- amorphous Ti–Al–W–Ta (39 at.% Ti, 30 at.% Al, 25 at.% W and 6 at.% Ta): DFT-r2SCAN (remark: a learned potential made the glass; some cells are partly ordered) vibrational entropy S_vib at 300 K 3.64 k_B per atom, ZPVE 37.9 meV atom⁻¹
- Sc2GaAl (space group #123): DFT-r2SCAN ΔE_hull 55 meV atom⁻¹, cohesive energy 4.17 eV per atom, DOS at the Fermi level 0.39 per eV per atom, unrenormalized Sommerfeld coefficient γ0 3.72 mJ/(mol K²), density ρ 4.10 g/cm³
- K3PbCe3S8 (space group #166): r2SCAN+rVV10 ΔE_hull 59 meV atom⁻¹, cohesive energy 4.68 eV per atom, DOS at the Fermi level 0.97 per eV per atom, unrenormalized Sommerfeld coefficient γ0 34.4 mJ/(mol K²), density ρ 3.88 g/cm³, E_form (SOC) -1.767 eV per atom
- NbW2Mo5 (space group #139): PBEsol+DMFT electronic specific heat coefficient 11.176 mJ/(mol K²)
- MgSnO3 (space group R3c): a learned potential, harmonic, on a structure that the potential relaxed and DFT didn't ω_upper/ω_lower of the lowest phonon gap (MLIP, 1 if none) 1.14, zero-point energy from a machine-learned potential 74.1 meV atom⁻¹, S_vib (298 K, MLIP) 77.5 J/(mol K)
- Ba2Ir3CuSn4 (space group #115): DFT-r2SCAN ΔE_hull 62 meV atom⁻¹, cohesive energy 4.67 eV per atom, DOS at the Fermi level 0.66 per eV per atom, unrenormalized Sommerfeld coefficient γ0 15.5 mJ/(mol K²), density ρ 9.82 g/cm³, E_form (SOC) -0.421 eV per atom
- Li3MoO4 (space group #2): r2SCAN, harmonic upper-to-lower edge frequency ratio of the lowest phonon band gap (r2SCAN, 1 if no gap) 1, E_ZPE (r2SCAN) 72.8 meV atom⁻¹, vib. entropy (298 K, r2SCAN) 124.0 J/(mol K)
- Fe3RuRh6 (space group #11): DFT-r2SCAN ΔE_hull 74 meV atom⁻¹, cohesive energy 5.36 eV per atom, DOS at the Fermi level 0.75 per eV per atom, unrenormalized Sommerfeld coefficient γ0 17.7 mJ/(mol K²), density ρ 11 g/cm³
- Sc2PdSi (space group P21/m): DFT-r2SCAN ΔE_hull 39 meV atom⁻¹, cohesive energy 5.07 eV per atom, DOS at the Fermi level 0.20 per eV per atom, unrenormalized Sommerfeld coefficient γ0 1.84 mJ/(mol K²), density ρ 4.95 g/cm³
- IrRh3 (space group #65): PBEsol+DMFT electronic specific heat coefficient 13.996 mJ/(mol K²)
- MnIO2 (space group R-3m): r2SCAN+U ΔE_hull 319 meV atom⁻¹, DOS at the Fermi level 0.27 per eV per atom, unrenormalized Sommerfeld coefficient γ0 2.52 mJ/(mol K²), density ρ 5.79 g/cm³, E_form (SOC) -1.060 eV per atom
- Ru4GeSi (space group #123): PBEsol+DMFT electronic specific heat coefficient 22.152 mJ/(mol K²)
- amorphous HfTaLaOx (Hf:Ta:La = 75:20:5): r2SCAN+rVV10 (remark: a learned potential made the glass) vibrational entropy S_vib at 300 K 2.47 k_B per atom, ZPVE 68.0 meV atom⁻¹
- Yb4Rh7As6 (space group #229): DFT-r2SCAN ΔE_hull 0.0 meV atom⁻¹, cohesive energy 4.73 eV per atom, DOS at the Fermi level 1.45 per eV per atom, unrenormalized Sommerfeld coefficient γ0 58.0 mJ/(mol K²), density ρ 10.73 g/cm³, E_form (SOC) -1.021 eV per atom
- NiTa2O6 (space group P42/mnm): r2SCAN+U average atomic volume at 300 K 11.44 Å³ per atom, density at 300 K 8.33 g/cm³, B_static 209 GPa, incompressibility at 0 K 204 GPa, incompressibility at 300 K 201 GPa, Cp(300 K) 171.9 J/(mol K); vs lab value: volume = 11.33 Å³/atom (diffraction)
- orthorhombic Fe3B (space group Pnma): PBEsol+DMFT at 600 K with a fixed double counting magnetic-ion character at the poorer band edge in DMFT, set to 0 if gapless or if a wide band determines the gap 0.00 %, electronic heat capacity coefficient by DMFT 67.6 mJ/(mol K²)
- HfZnGe (space group #139): DFT-r2SCAN ΔE_hull 0.0 meV atom⁻¹, cohesive energy 4.37 eV per atom, DOS at the Fermi level 0.33 per eV per atom, unrenormalized Sommerfeld coefficient γ0 2.31 mJ/(mol K²), density ρ 10.36 g/cm³, E_form (SOC) -0.462 eV per atom
- Y2Pt3AuGe4 (space group #115): DFT-r2SCAN ΔE_hull 21 meV atom⁻¹, cohesive energy 5.26 eV per atom, DOS at the Fermi level 0.43 per eV per atom, unrenormalized Sommerfeld coefficient γ0 10.0 mJ/(mol K²), density ρ 11.07 g/cm³, E_form (SOC) -0.832 eV per atom
- YNiSiN (space group #129), on the lattice of LaNiSiN: PBEsol+DMFT electronic specific heat coefficient 4.748 mJ/(mol K²)
- FeRhPt2 (space group #139): DFT-r2SCAN ΔE_hull 35 meV atom⁻¹, cohesive energy 5.60 eV per atom, DOS at the Fermi level 0.59 per eV per atom, unrenormalized Sommerfeld coefficient γ0 5.56 mJ/(mol K²), density ρ 15.87 g/cm³, E_form (SOC) -0.228 eV per atom
- LiPd2Sb (space group #225), on the lattice of YPd2Sb: PBEsol+DMFT electronic specific heat coefficient 4.268 mJ/(mol K²)
- Rh4CoNi4 (space group #139), (100) surface, 7.6 Å film: PBEsol+DMFT electronic specific heat coefficient 99.09 mJ/(mol K²)
- Tl2Nb3Br9 (space group C2/m): r2SCAN+rVV10 isochoric molar heat capacity at 50 K 157 J/(mol K), isochoric molar heat capacity at 100 K 259 J/(mol K), isochoric molar heat capacity at 200 K 319 J/(mol K), isochoric molar heat capacity at 298 K 335 J/(mol K), isochoric molar heat capacity at 600 K 346 J/(mol K), isochoric molar heat capacity at 1000 K 349 J/(mol K)
- Sr3PtAg (space group Cmmm): DFT-r2SCAN ΔE_hull 96 meV atom⁻¹, cohesive energy 3.24 eV per atom, DOS at the Fermi level 0.28 per eV per atom, unrenormalized Sommerfeld coefficient γ0 3.25 mJ/(mol K²), density ρ 5.28 g/cm³, E_form (SOC) -0.417 eV per atom